Computed values

r2SCAN+U predicts that CaF6FeSn (P4_2nm, #102) has a distance to the convex hull of 102 meV atom⁻¹, a ρ_calc of 3.86 g/cm3 and an energy of formation including the spin-orbit interaction of -2.969 eV/atom. DFT-r2SCAN gives CdGaLi3 (P2_1/m, #11) a Vzz(Cd) of -4.93 ×10²¹ V/m², an asymmetry parameter of the electric field gradient at Cd of 0.54, a Vzz(Ga) of 1.20 ×10²¹ V/m², an asymmetry parameter of the electric field gradient at Ga of 0.05, a magnitude of CQ(Ga) of 4.96 MHz and a highest ν_NQR(Ga) of 2.48 MHz. BEEF-vdW predicts that NiSiSr (P4/nmm, #129) has a theoretical band-gap energy of 0.00 eV. DFT-r2SCAN predicts that PdPt14Al (Amm2) has an ωp of 4.57 eV, a Fermi velocity vF (rms) of 2.78 ×10⁵ m/s, a λ × ρ0 of 7.74 ×10⁻¹⁶ Ω m², an ωp,min of 2.55 eV, a highest plasma frequency ωp in any direction of 5.35 eV and a ρλ along the most favorable axis of 5.92 ×10⁻¹⁶ Ω m². DFT-HSE06 predicts that KBaAs (P-62m) has a formation energy from the elements of -0.85 eV/atom. DFT-HSE06 gives Ge2K2O7Zr (C2/c, #15) an optical dielectric constant of 3.07, a refractive index n of 1.75, a birefringence of 0.065, a sub-bandgap reflectance of 0.075 and an electronic polarisability of 16.9 Å³ per formula unit. DFT-r2SCAN predicts that Pd2Y3Zn (P4/mmm, #123) has an absorption cross section per unit volume of a small sphere in water from 400 to 700 nm of 29 μm²/μm³ and an absorption cross section per unit volume of a small sphere in water from 700 to 1350 nm of 6.7 μm²/μm³. DFT-r2SCAN gives Y3Pd8In (R3m) a lightness (L*) of 80, an a* of 0.00, a b* coordinate in CIELAB colour space of 2 and a C* of 2. r2SCAN+rVV10 predicts that C10H4Cl8N2Zn (P4_2nm, #102) has an electron effective mass of 4.30 m₀. r2SCAN shifted to the HSE06 gap+SOC predicts that BrPo (C2/m, #12) has a RI (long-wavelength limit) of 3.56, an optical dielectric constant of 12.6, a real part of the complex refractive index at 589 nm of 3.61, a long-wavelength refractive-index anisotropy of 1.148, a birefringence at a wavelength of 589 nm of 1.500 and a photon energy at which the direct absorption coefficient reaches 1 μm⁻¹ of 1.00 eV. MACE-MPA-0 (machine-learned potential) gives the (101) surface of Mg4NiCu (P4/mcc) (8.0 Å film) a surface energy γ of 0.91 J m⁻². r2SCAN+rVV10 gives CuMo2PtS6 (P2/m, #10) a ρ_calc of 5.81 g/cm3, a formation energy with respect to competing phases of 63 meV atom⁻¹, an energy of cohesion of 4.76 eV/atom and a DOS at EF of 0.10 per eV per atom. DFT-r2SCAN predicts that SrCuF4 (I4/mcm) has a stiffness coefficient c11 of 99.4 GPa, a stiffness coefficient c12 of 54.9 GPa, a stiffness coefficient c13 of 58.3 GPa, a stiffness coefficient c33 of 138 GPa, a stiffness coefficient c44 of 25.4 GPa and a stiffness coefficient c66 of 36.2 GPa. DFT-r2SCAN predicts that B2Fe2Lu (I4/mmm, #139) has a Re(ε) at 633 nm of 2.8 and an ε2 at 633 nm of 23. DFT-PBEsol gives Ba2BeN2 (I4/mmm, #139) (remark: doubtful) a mean clamped-ion dielectric constant of 6.749 and a static refractive index n(0) averaged over directions of 2.598. vdW-DF2 predicts that roquesite (CuInS2) has a formation energy from the elements of -0.62 eV/atom. When it is measured, the formation enthalpy is -221.7 kJ/mol. SOGGA predicts that Ga2MgNb (P4/mmm, #123) (using the MgZrGa2 cell parameters) has a softest optical mode frequency at q = 0 (negative if unstable) of 132.6 1/cm. DFT-HSE06 predicts that Fr2I5V (Fmm2, #42) has a magnitude of the largest V magnetic moment within atomic spheres of 1.95 μB. DFT-r2SCAN gives Fe3ScTi2 (P4/mmm, #123) a Sc local moment of -0.48 μB and a Ti local moment of -0.96 μB. DFT-r2SCAN gives Ba4BiO6 (R-3c) a shear elastic modulus of 33.9 GPa, an elastic modulus (E) of 88.6 GPa, a Poisson ratio of 0.31, a ρ_calc of 6.75 g/cm3, a bulk modulus under hydrostatic loading of 76.0 GPa and an AU of 0.38. r2SCAN+U gives BaLaMn2O6 (P4/mmm) a logarithmic derivative of the magnetic moment with respect to volume of 0.49 and a bulk modulus under hydrostatic loading of 174 GPa. PET-OMAD-S (machine-learned potential) gives GePb2Te3 (P-3m1) (at 2 GPa) a softest optical mode frequency at q = 0 (negative if unstable) of 49.43 1/cm. HSE06+SOC predicts that BiZnO3 (R3) has a σ/τ (undoped, 900 K) of 0.0014 ×10¹⁸ per Ω m s. r2SCAN+rVV10 gives PdSe3Sn (C2/m, #12) a Pd–Se nearest-neighbor distance of 2.47 angstrom and a Sn–Se nearest-neighbor distance of 2.53 angstrom. HSE06+SOC gives holes in ZrRhSb (F-43m) a largest ratio of power factor to scattering time at 300 K with a thermopower of at least 100 μV/K in magnitude of 8.7 ×10¹⁰ W/(m K² s) and a largest ratio of power factor to scattering time at 600 K with a thermopower of at least 100 μV/K in magnitude of 32 ×10¹⁰ W/(m K² s). DFT-r2SCAN gives CdMgS2 (Cm, #8) a frequency of the strongest IR mode of 331 1/cm, a highest infrared intensity among the vibrational modes of 207 km/mol, a total IR intensity of 1309 km/mol and a highest polar LO phonon frequency of 394 1/cm. DFT-r2SCAN gives antiperovskite Ca3NTl a lightness (L*) of 58, an a* of -4, a b* coordinate in CIELAB colour space of 17 and a C* of 18. DFT-r2SCAN gives C3Ta2Ti (Immm, #71) a Bader partial charge averaged over Ti sites of 1.77 e, a Bader partial charge averaged over Ta sites of 2.04 e and a Bader partial charge averaged over C sites of -1.95 e. r2SCAN shifted to the HSE06 gap gives AlInIrO6 (P-31c, #163) a refractive index perpendicular to the c axis at 589 nm of 3.98 and a refractive index nc at 589 nm of 3.68. DFT-r2SCAN gives YMgPt2Zn2 (P-3m1) a DOS at the Fermi level of 0.35 per eV per atom. DFT-HSE06 gives MgNi2O4 (P-1, #2) a magnitude of the largest Ni magnetic moment within atomic spheres of 1.67 μB and a magnitude of the largest O magnetic moment within atomic spheres of 0.12 μB. r2SCAN+rVV10 predicts that Pmmn RuB2(001) on F-43m SiC(110) has a minimum distance across the interface d_min of 2.06 angstrom and an interfacial dipole of -1.73 eV.